First-principles data

r2SCAN gives Y2Cu3ZnGa4 [P-4m2] a volume of 17.0 Å³/atom.

r2SCAN predicts that YZn9Al2 [I4_1/amd] has a volume of 15.7 Å³/atom.

r2SCAN predicts that PMCA CZTS (-1.2% biaxial strain in the (001) plane) has a volume of 19.6 Å³/atom. In experiments on unstrained Cu2ZnSnS4 (I-4), the volume is 20.02 Å³/atom (293 K, diffraction).

r2SCAN gives Nb6ZnSn [Cmmm] a volume of 17.9 Å³/atom.